Computed values

| formula | space group | system | functional | remark | result | experiment |
|---|---|---|---|---|---|---|
| Au<sub>3</sub>Ba<sub>2</sub>Cu | Fmmm, orthorhombic | neutral point defect Cu<sub>Au</sub> (site 1 of 2), 36-atom simulation cell | BEEF-vdW | - | mean density of states in a window of roughly ±0.4 eV centred on E<sub>F</sub> 0.396 states/eV per atom | - |
| Zr3Co3Zn2Hg | Amm2 | Amm2 order with 33% unlike pairs | DFT-PBEsol | - | mean density of states in a window of roughly ±0.4 eV centred on E<sub>F</sub> 0.809 states/eV per atom; spin polarization P close to the Fermi level -2.11 %; highest spin moment of any atom 0.340 Bohr magnetons | - |
| Ba<sub>3</sub>Lu<sub>2</sub>O<sub>7</sub> | I4/mmm, tetragonal | - | rev-vdW-DF2 | - | mean density of states in a window of roughly ±0.4 eV centred on E<sub>F</sub> 0.939 states/eV per atom | - |
| AsCu<sub>2</sub>O<sub>4</sub> | I4<sub>1</sub>/amd, tetragonal | neutral point defect V<sub>Cu</sub>, 28-atom simulation cell | DFT (r2SCAN) | - | mean density of states in a window of roughly ±0.4 eV centred on E<sub>F</sub> 0.221 states/eV per atom; spin polarization P close to the Fermi level -99.86 %; M<sub>tot</sub> per cell 5 Bohr magnetons; highest spin moment of any atom 0.556 Bohr magnetons | - |
| BiSc<sub>2</sub>Te | C2/m, monoclinic | - | DFT (r2SCAN) | - | mean density of states in a window of roughly ±0.4 eV centred on E<sub>F</sub> 0.596 states/eV per atom; Hill shear modulus 36.54 GPa; isotropic Young's modulus in the Voigt–Reuss–Hill (VRH) scheme 92.08 GPa; Poisson's ratio from the Hill-averaged bulk and shear moduli 0.260; isotropic aggregate V<sub>P</sub> 4.095 km/s; transverse sound velocity v<sub>t</sub> of the polycrystalline aggregate 2.332 km/s | - |
| Ba<sub>2</sub>CoO<sub>3</sub> | Immm, orthorhombic | - | DFT (r2SCAN) | - | mean density of states in a window of roughly ±0.4 eV centred on E<sub>F</sub> 0.291 states/eV per atom; spin polarization P close to the Fermi level -64.02 %; maximum zone-centre phonon frequency ω<sub>max</sub> of the modelled cell 492.9 1/cm; highest spin moment of any atom 1.418 Bohr magnetons | - |
| Ba<sub>2</sub>Fe<sub>3</sub>O<sub>8</sub>Y | P4/mmm, tetragonal | (100) in-plane biaxial strain of -2.25%, no out-of-plane cell relaxation | DFT (r2SCAN) | - | mean density of states in a window of roughly ±0.4 eV centred on E<sub>F</sub> 0.206 states/eV per atom; spin polarization P close to the Fermi level -41.29 %; highest spin moment of any atom 3.999 Bohr magnetons; total energy per atom referenced to zero strain 12.82 meV/atom; ⟨σ<sub>∥</sub>⟩ (tension positive) -6.987 GPa | unstrained Ba2Fe3O8Y (P4/mmm): ordered moment 3.49 μB (for Fe, 295 K, neutron powder diffraction) |
| Y7Ni2TeSe | Imm2 | +1% uniaxial strain along [001], other dimensions held | SOGGA | doubtful: the average over energy may be far from the value at the Fermi level itself, and can even change the other way | mean density of states in a window of roughly ±0.4 eV centred on E<sub>F</sub> 0.933 states/eV per atom | - |
| Mo<sub>14</sub>TaW | P4/mmm, tetragonal | point defect Nb<sub>Mo</sub> (site 3 of 5), 1 out of 28 | HISS | - | mean density of states in a window of roughly ±0.4 eV centred on E<sub>F</sub> 0.362 states/eV per atom | - |
| Co<sub>3</sub>Ni<sub>3</sub>Ru<sub>2</sub>Ta<sub>2</sub>Ti<sub>2</sub> | Cm, monoclinic | - | r²SCAN+rVV10 | - | mean density of states in a window of roughly ±0.4 eV centred on E<sub>F</sub> 1.107 states/eV per atom | - |
| Au<sub>4</sub>ScV | P4/mmm, tetragonal | - | WC | - | mean density of states in a window of roughly ±0.4 eV centred on E<sub>F</sub> 0.617 states/eV per atom; spin polarization P close to the Fermi level 45.93 %; highest spin moment of any atom 1.895 Bohr magnetons | - |
| orthorhombic PtSi | - | - | WC | - | mean density of states in a window of roughly ±0.4 eV centred on E<sub>F</sub> 0.254 states/eV per atom | - |